Calculated properties

| compound | space group | case | functional | remark | result | lab value |
|---|---|---|---|---|---|---|
| NiP4O12 | C2/c | - | HSE06 | - | computed band gap 2.35 eV | - |
| zirconium nickel tin half-Heusler | - | - | PBE | - | lattice parameter along the a axis 6.150 Å | a = 6.115 Å (powder X-ray diffraction) |
| ScWB3 | Cmcm | - | r2SCAN | - | plasma energy 3.49 eV; r.m.s. Fermi speed 5.31 ×10⁵ m/s; resistivity–mean free path product (ρλ) 22.6 ×10⁻¹⁶ Ω m²; ωp,min 3.02 eV; largest principal value of ωp 3.79 eV; ρ × λ (best axis) 19.5 ×10⁻¹⁶ Ω m² | - |
| ZrGeO4 | I41/a | -1.5% biaxial strain in the (001) plane | rigid-ion Morse (force field) | - | wavenumber of the lowest-lying optical phonon at the Brillouin zone centre (negative if imaginary) 158.8 cm-1 | - |
| Ca2PBr | R-3m | - | r2SCAN | - | r2SCAN band gap without spin-orbit coupling 1.85 eV | - |
| TlIBr4 | C2/c | - | r2SCAN+rVV10 | - | computed minimum vertical gap between the valence and conduction bands 1.20 eV; computed energy gap including spin-orbit interaction 1.12 eV | - |
| (110) LaAuSe2 surface | Pbcm | 2 Se termination above LaSe, from the bulk band edges | r2SCAN+rVV10 | - | surface electron affinity χ 3.91 eV | - |
| Ti2PtAl3 | Cmmm | - | r2SCAN | - | wavenumber of the lowest-lying optical phonon at the Brillouin zone centre (negative if imaginary) 117.4 cm-1 | - |
| RbCrP2Se6S | C2 | - | r2SCAN+rVV10 | - | volume per atom 26.9 Å³/atom | - |
| Ga2Ag2Te3Se | #5 | substitutional Tb on the Ag site | HSE06 | further charges may be stable; 4f levels left out | trap level Et − Ev (2+/0) 1.02 eV; trap depth Ec − Et (2+/0) 0.23 eV | - |
| AuAgZn2In2 | P3m1 | cell parameters taken from AuAgCu2In2 | r2SCAN | - | mean nearest-neighbour distance 2.688 Å; average distance from the Zn site to the atoms in its nearest-neighbour shell 2.949 Å | - |
| 1T-TaS2 | P-3m1 | +2.4% biaxial strain in the (0001) plane, other dimensions held | LDA | - | wavenumber of the lowest-lying optical phonon at the Brillouin zone centre (negative if imaginary) 214.8 cm-1 | - |
| Pb23HgO24 | Amm2 | (011) surface | r2SCAN+rVV10 | - | specific surface energy 0.39 J/m2 | - |
| ScMnSi | Pnma | - | r2SCAN | - | density ρ 4.28 g/cm3; E_hull (compound itself excluded from the hull) -35 meV/atom; cohesive energy (E_coh) 4.65 eV per atom; DOS at the Fermi level 0.61 per eV per atom | ScMnSi (Fe2P type, P-62m): density = 4.44 g/cm³ (X-ray density, X-ray diffraction) |
| C2H2N4O12 | P21/c | - | r2SCAN+rVV10 | - | electron effective mass m* 8.10 m_0 | - |
| CaP4O11 | Cmce | magnesium substituting for calcium (MgCa), defect formation energy minimized over growth conditions | r2SCAN with HSE06 band edges | - | defect formation enthalpy with the Fermi energy at midgap 0.29 eV | - |
| GeSb6Te10 | R-3m | - | r2SCAN+rVV10 | - | Pugh's ductility index (B/G) 1.51; speed of longitudinal sound waves 3.13 km s⁻¹; transverse sound velocity 1.86 km s⁻¹; Debye velocity 2.06 km s⁻¹; Debye temperature θD 193 K; κ_min 0.38 W m-1 K-1 | - |
| PbMg15Te16 | I-43m | - | r2SCAN | - | computed band gap 2.22 eV | - |
| Tl2FePd3S6 | P-3m1 | - | r2SCAN | - | hull distance 32 meV/atom; cohesive energy (E_coh) 3.71 eV per atom; density ρ 6.37 g/cm3; energy of formation including the spin-orbit interaction -0.444 eV per atom | - |
| MgIn2VF6 | Fm-3m | - | r2SCAN+U | - | Curie temperature 1.3 K; TMF 1.7 K; paramagnetic Curie temperature θp 1.7 K; magnon band width 0.39 meV; spin-wave stiffness coefficient 1.6 meV Å²; exchange stiffness constant 0.01 pJ/m | - |
| TaFeB3 | Cmcm | - | r2SCAN+DMFT at 600 K with a fixed double counting | - | proportion of states on the magnetic ions at the poorer edge of the DMFT band gap, defined as 0 if the gap is absent or set by a broad band 0.00 % | - |
| BaAgAu2Ga2 | P-3m1 | - | r2SCAN | - | Vzz(Ga) 4.44 ×10²¹ V/m²; ηQ(Ga) 0.00; magnitude of the Ga quadrupole coupling constant 18.4 MHz; highest ν_NQR(Ga) 9.18 MHz | - |
| HfNb2Te6 | C2/m | two-dimensional (2D) nanosheet, 1L nanosheet | HSE06+D3(BJ) | doubtful: it includes the strain energy of another functional's geometry | E_f -0.41 eV per atom | - |
| NbVO4 | C2221 | - | r2SCAN+U | elastically unstable | density ρ 4.70 g/cm3 | - |
| zinc tungstate (ZnWO4) | C2 | - | HSE06 | - | density ρ 7.385 g/cm3; mean nearest-neighbour distance 1.838 Å; lattice parameter along the a axis 9.566 Å; lattice parameter b 11.90 Å; length of lattice vector c 6.825 Å; β angle of the conventional unit cell 133.5 deg | ZnWO4 (P2/c): density = 7.87 g/cm³ |
| V5Ge2As | I4/mcm | - | r2SCAN | - | dNN(V–Ge) 2.42 Å; dNN(V–As) 2.58 Å | - |
| Eu2PuMoO6 | C2/m | - | r2SCAN+U | - | volume per atom 14.2 Å³/atom | - |
| BaSrAl4Ge4 | Cmmm | - | optB88-vdW | doubtful: it relaxed to a cell whose proportions differ from the given one's by over 8% | E_f -0.44 eV per atom | - |
| SrIrAl11 | C2/m | - | r2SCAN | - | Im ε_inter at ħω = 3 eV 16; Im ε_inter at ħω = 5 eV 5.2 | - |
| In2Se3-oct/GaSe heterobilayer | - | - | r2SCAN+rVV10 with HSE06 band edges | - | conduction-band edge of In2Se3-oct above that of GaSe -1.92 eV | - |
| AgCuF3 | C2/m | - | r2SCAN+U | - | E_f -1.59 eV per atom | - |
| 4H-silicon carbide | - | iron substituting for silicon (FeSi) | the study of a defect (r2SCAN, against HSE06's band edges) | - | defect formation energy (DFE) with EF at the center of the band gap, under defect-favoring growth conditions 3.16 eV | - |